Calculated properties

## RuZn7 [Fm-3m]
DFT (r2SCAN) results
energy above hull (E_hull): 57 meV atom⁻¹
E_coh per atom: 2.16 eV/atom
D(EF): 0.45 per eV per atom
bare linear specific-heat coefficient γb: 8.56 mJ/(mol K²)
mass density: 8.45 g cm⁻³

## CrAl3 [Pmmn]
DFT (r2SCAN) results
energy above hull (E_hull): 22 meV atom⁻¹
E_coh per atom: 3.74 eV/atom
D(EF): 0.25 per eV per atom
bare linear specific-heat coefficient γb: 2.40 mJ/(mol K²)
mass density: 3.75 g cm⁻³

## Al6C3N2 [R-3m]
DFT (r2SCAN) results
volume V at T = 300 K: 11.32 Å³/atom
theoretical density at a temperature of 300 K: 3.01 g cm⁻³
static bulk modulus: 178 GPa
volumetric elastic modulus at 0 K: 173 GPa
volumetric elastic modulus at 300 K: 172 GPa
heat capacity Cp at 300 K: 182 J/(mol K)
experiment: volume = 11.08 Å³/atom (diffraction), density = 3.076 g/cm³ (X-ray density, X-ray diffraction)

## ScCrRh4Al2 [P4/mmm]
DFT (r2SCAN) results
energy above hull (E_hull): 0.0 meV atom⁻¹
E_coh per atom: 5.47 eV/atom
D(EF): 0.48 per eV per atom
bare linear specific-heat coefficient γb: 9.04 mJ/(mol K²)
mass density: 8.25 g cm⁻³

## BaCu8P4 [I4/m]
DFT (r2SCAN) results
S_vib at 50 K: 55 J/(mol K)
S_vib at 100 K: 161 J/(mol K)
S_vib at 200 K: 332 J/(mol K)
S_vib at 298 K: 447 J/(mol K)
S_vib at 600 K: 666 J/(mol K)
S_vib at 1000 K: 828 J/(mol K)

## Ti2MnCo3 [P-3m1]
DFT (r2SCAN) results
energy above hull (E_hull): 0.0 meV atom⁻¹
E_coh per atom: 4.86 eV/atom
D(EF): 0.33 per eV per atom
bare linear specific-heat coefficient γb: 4.62 mJ/(mol K²)
mass density: 7.08 g cm⁻³

## MnSi [P213], at the lattice parameters of WSi
PBEsol+DMFT results
electronic specific heat coefficient: 35.68 mJ/(mol K²)
experiment: unstrained MnSi (B20, P213): Sommerfeld coefficient = 36 mJ/(mol K²) (helical magnetic state)

## In2TiO5 [Pnma]
DFT (r2SCAN) results
S_vib at 50 K: 9.6 J/(mol K)
S_vib at 100 K: 38.4 J/(mol K)
S_vib at 200 K: 102.4 J/(mol K)
S_vib at 298 K: 158.4 J/(mol K)
S_vib at 600 K: 279.2 J/(mol K)
S_vib at 1000 K: 376.0 J/(mol K)

## Ti4Pd3Cu4 [Immm]
DFT (r2SCAN) results
energy above hull (E_hull): 53 meV atom⁻¹
E_coh per atom: 4.58 eV/atom
D(EF): 0.63 per eV per atom
bare linear specific-heat coefficient γb: 16.2 mJ/(mol K²)
mass density: 8.17 g cm⁻³

## ZrPd9Al2 [P4/mmm]
DFT (r2SCAN) results
energy above hull (E_hull): 22 meV atom⁻¹
E_coh per atom: 4.85 eV/atom
D(EF): 0.52 per eV per atom
bare linear specific-heat coefficient γb: 14.6 mJ/(mol K²)
mass density: 10.16 g cm⁻³

## CoNiAgAl [Pmm2]
PBEsol+DMFT results
electronic specific heat coefficient: 24.232 mJ/(mol K²)

## BaNiO2 [Cmcm]
r²SCAN+U results
CV at 50 K: 20.4 J/(mol K)
CV at 100 K: 40.0 J/(mol K)
CV at 200 K: 66.8 J/(mol K)
CV at 298 K: 81.2 J/(mol K)
CV at 600 K: 94.4 J/(mol K)
CV at 1000 K: 97.6 J/(mol K)

## MoCo3Si5 [P3m1]
PBEsol+DMFT results
electronic specific heat coefficient: 4.302 mJ/(mol K²)

## amorphous Ta77N23 (at.%)
DFT (r2SCAN) results
remark: a learned potential made the glass; some cells are partly ordered
total DOS at the Fermi level: 0.54 per eV per atom
γ_band: 1.6 ×10⁻⁴ k_B/K per atom

## Ba2Mg16Ag [R3m]
DFT (r2SCAN) results
energy above hull (E_hull): 28 meV atom⁻¹
E_coh per atom: 1.87 eV/atom
D(EF): 0.52 per eV per atom
bare linear specific-heat coefficient γb: 23.4 mJ/(mol K²)
mass density: 2.58 g cm⁻³

## Ge2N2O [Cmc21]
DFT (PBEsol) results
wavenumber of the lowest-lying optical phonon at the Brillouin zone centre (negative if imaginary): 136.3 cm-1
mean linear expansion coefficient α at 300 K: 3.920 ppm/°C
average Grüneisen parameter at 300 K: 0.452
constant-pressure heat capacity at 300 K: 85.20 J/(mol K)
entropy at 298.15 K: 84.00 J/(mol K)